Formula	Space group	Case	lab value	Functional	Result
hexagonal SnSe2	P6_3mc	-	SnSe2 (P-3m1): volume 25.64 Å³/atom (diffraction)	r2SCAN+rVV10	atomic volume 26 Å³/atom
monoclinic La2NpZrN4	P2/m	-	-	DFT (r2SCAN)	shortest Zr–N bond length 2.29 Å; shortest Np–N bond length 2.39 Å; shortest La–N bond length 2.61 Å
orthorhombic ScSbTe3	Pnma	-	-	r2SCAN+rVV10	11 component of the elastic stiffness tensor in Voigt notation 41.4 GPa; 12 component of the elastic stiffness tensor in Voigt notation 22.2 GPa; 13 component of the elastic stiffness tensor in Voigt notation 20.8 GPa; 22 component of the elastic stiffness tensor in Voigt notation 67.1 GPa; 23 component of the elastic stiffness tensor in Voigt notation 14.3 GPa; 33 component of the elastic stiffness tensor in Voigt notation 33.8 GPa
tetragonal La2Y2CSb2	I4/mmm	-	-	r2SCAN+rVV10	mean atoms-in-molecules (AIM) charge on La 1.40 e; mean atoms-in-molecules (AIM) charge on Y 1.63 e; mean atoms-in-molecules (AIM) charge on C -2.18 e; mean atoms-in-molecules (AIM) charge on Sb -1.94 e
ZrSnGe2O7	C2	(100) surface, ending in O over half a plane of O, Ge, half a plane of O and ZrSnO	-	DFT (r2SCAN)	surface energy γ 0.9 J/m^2
tetragonal CaCd3Se4(110)	I-42m	-	-	r2SCAN+rVV10	surface energy γ 0.5 J/m^2
monoclinic RbRh(SO4)2	C2/m	-	-	DFT (r2SCAN)	atomic volume 14 Å³/atom
hexagonal CoGa2Al6(10-10)	P-62m	film thickness 11.8 Å	-	DFT (r2SCAN)	density of states within about 0.2 eV of the Fermi energy 0.381 states/eV per atom
rhombohedral BaPb2Sb2	R-3m	-	-	r2SCAN+rVV10	ε2 at 3 eV excluding the intraband (Drude) term 24; ε2 at 5 eV excluding the intraband (Drude) term 2.7
rhombohedral K4Y3PuSe8	R-3m	-	-	r2SCAN+rVV10	me* in the ab plane 6.2 m0
orthorhombic Ba2SrPt(001)	Pnna	terminated by half a layer of Sr over Pt	-	DFT (r2SCAN)	direction-averaged surface stress (tensile positive) 0.0 N/m
monoclinic Zr4Rh3Pt	Pm	-	-	DFT (r2SCAN)	11 component of the elastic stiffness tensor in Voigt notation 229 GPa; 12 component of the elastic stiffness tensor in Voigt notation 159 GPa; 13 component of the elastic stiffness tensor in Voigt notation 152 GPa; 22 component of the elastic stiffness tensor in Voigt notation 246 GPa; 23 component of the elastic stiffness tensor in Voigt notation 136 GPa; 33 component of the elastic stiffness tensor in Voigt notation 160 GPa
film of rhombohedral Bi2Te2S(0001) on trigonal Ge2Sb2Te5(0001)	-	-	-	r2SCAN+rVV10	work of separation 0.32 J/m^2; minimum atom–atom distance between film and substrate 3.91 Å
SiH3I	P21/c	-	-	r2SCAN+rVV10	B/G 2.00; speed of longitudinal sound waves 2.18 km/s; vt 1.19 km/s; Debye sound velocity vD 1.33 km/s; T_Debye 149 K; minimum phonon thermal conductivity 0.36 W m-1 K-1
hexagonal NaBaAs	P-6m2	-	-	DFT-PBEsol	formation energy from the elements -0.7 eV atom⁻¹
monoclinic Ca2ZrSi4O12	P2_1/m	holes	-	r2SCAN + spin-orbit coupling	thermopower S with 1e+18 carriers/cm³ at room temperature 695 uV/K; thermopower S with 1e+19 carriers/cm³ at room temperature 496 uV/K; thermopower S with 1e+20 carriers/cm³ at room temperature 299 uV/K; thermopower S with 1e+21 carriers/cm³ at room temperature 112 uV/K
tetragonal HfV2Ga4	I4/mmm	-	-	DFT (r2SCAN)	number of 4p electrons per gallium atom in filled states 2.3; occupied Ga 4p band centre relative to EF -3.92 eV
tetragonal WCo5Ga4	P4/mmm	-	-	r2SCAN + spin-orbit coupling	magnetic anisotropy constant K 0.39 MJ/m³; magnetic anisotropy ΔE 0.065 meV per magnetic atom
tetragonal LaBiS	I4/mmm	-	-	hybrid DFT (HSE06)	computed band gap 0.0 eV
Ge3Bi2Te6	R3m	at 6 GPa	-	r2SCAN+rVV10	density of states within about 0.4 eV of the Fermi energy 0.247 states/eV per atom
Co4N	Pm-3m	+1.5% biaxial strain in the (001) plane	-	DFT-PBEsol	net magnetic moment μ 1.3 μ_B/atom
YSnF7	P21	119Sn Mössbauer spectrum	-	DFT (r2SCAN)	δIS (Sn, rel. to CaSnO3 or SnO2) -0.40 mm/s; quadrupole splitting ΔEQ of Sn 0.22 mm/s; tin electric field gradient (Vzz) -2.44 ×10²¹ V/m²; asymmetry parameter of the electric field gradient at Sn 0.81
tetragonal Zr2Ni2AlBi	I-42d	-	-	DFT (r2SCAN)	Fröhlich polaron coupling constant for holes 0.315; polaron binding energy Ep (holes) 9.7 meV; average LO phonon energy 31 meV
monoclinic Cs2Cd2F7	C2/m	-	-	hybrid DFT (HSE06)	computed smallest direct gap 0.25 eV